DFT results

1. TlAl2Br8 (C2/m): HSE maximum absolute local magnetic moment on Tl (atomic-sphere integration) 0.28 Bohr magnetons
2. NiTi2O2(PO4)2 (P2_1/c, #14): HSE maximum absolute local magnetic moment on Ni (atomic-sphere integration) 1.73 Bohr magnetons
3. Sr2GdWO6 (C2/m, #12): HSE maximum absolute local magnetic moment on Gd (atomic-sphere integration) 6.85 Bohr magnetons, maximum absolute local magnetic moment on W (atomic-sphere integration) 0.41 Bohr magnetons
4. NiInTiS3 (P21/m): HSE maximum absolute local magnetic moment on Ni (atomic-sphere integration) 0.96 Bohr magnetons
5. KCuBr2F (P2_1/m, #11): HSE maximum absolute local magnetic moment on Cu (atomic-sphere integration) 0.67 Bohr magnetons, maximum absolute local magnetic moment on Br (atomic-sphere integration) 0.10 Bohr magnetons
6. CuCoF7 (Imma, #74): HSE maximum absolute local magnetic moment on Co (atomic-sphere integration) 2.32 Bohr magnetons, maximum absolute local magnetic moment on Cu (atomic-sphere integration) 1.29 Bohr magnetons, maximum absolute local magnetic moment on F (atomic-sphere integration) 0.13 Bohr magnetons
7. CsIrHF6 (P1, #1): HSE maximum absolute local magnetic moment on Ir (atomic-sphere integration) 0.51 Bohr magnetons
8. Bi2MgInO6 (R3, #146): HSE maximum absolute local magnetic moment on O (atomic-sphere integration) 0.19 Bohr magnetons, maximum absolute local magnetic moment on Bi (atomic-sphere integration) 0.11 Bohr magnetons
9. K2Cu2(SO4)3 (P2_12_12_1, #19): HSE maximum absolute local magnetic moment on Cu (atomic-sphere integration) 0.79 Bohr magnetons
10. K2Ir3O9 (I23, #197): HSE maximum absolute local magnetic moment on Ir (atomic-sphere integration) 0.76 Bohr magnetons, maximum absolute local magnetic moment on O (atomic-sphere integration) 0.19 Bohr magnetons
11. KCo(HCO2)3 (potassium cobalt formate) (P6_322, #182): HSE maximum absolute local magnetic moment on Co (atomic-sphere integration) 2.66 Bohr magnetons
12. Ag5(BF4)2F4 (P-1, #2): HSE maximum absolute local magnetic moment on Ag (atomic-sphere integration) 0.57 Bohr magnetons
13. Li2PaWO6 (P-1): HSE maximum absolute local magnetic moment on W (atomic-sphere integration) 0.40 Bohr magnetons
14. Sr3CaFe4O12 (Amm2): HSE maximum absolute local magnetic moment on Fe (atomic-sphere integration) 3.52 Bohr magnetons
15. Ca2MnF6 (P4_2/mnm, #136): HSE maximum absolute local magnetic moment on Mn (atomic-sphere integration) 4.30 Bohr magnetons
16. LiCaCrF6 (P312, #149): HSE maximum absolute local magnetic moment on Cr (atomic-sphere integration) 2.43 Bohr magnetons
17. Tl3Cr2Cl9 (P63/mmc): HSE maximum absolute local magnetic moment on Cr (atomic-sphere integration) 2.70 Bohr magnetons
18. Zr3PoCl7 (P1, #1): HSE maximum absolute local magnetic moment on Zr (atomic-sphere integration) 0.44 Bohr magnetons
19. Sr3Mn2GaO9 (P-3m1, #164): HSE maximum absolute local magnetic moment on Mn (atomic-sphere integration) 2.51 Bohr magnetons, maximum absolute local magnetic moment on O (atomic-sphere integration) 0.19 Bohr magnetons
20. Sc2HCl3 (C2/m, #12): HSE maximum absolute local magnetic moment on Sc (atomic-sphere integration) 0.25 Bohr magnetons
21. alpha-sodium manganese dioxide (C2/m, #12): HSE maximum absolute local magnetic moment on Mn (atomic-sphere integration) 3.32 Bohr magnetons [experimental value: ordered moment = 2.92 μB (for Mn)]
22. NaTlMnBr6 (P312, #149): HSE maximum absolute local magnetic moment on Mn (atomic-sphere integration) 4.54 Bohr magnetons
23. SrNiF5 (P2_12_12_1, #19): HSE maximum absolute local magnetic moment on Ni (atomic-sphere integration) 0.86 Bohr magnetons
24. CoFeCrO4 (P4_1, #76): HSE maximum absolute local magnetic moment on Fe (atomic-sphere integration) 3.81 Bohr magnetons, maximum absolute local magnetic moment on Co (atomic-sphere integration) 2.57 Bohr magnetons, maximum absolute local magnetic moment on Cr (atomic-sphere integration) 2.40 Bohr magnetons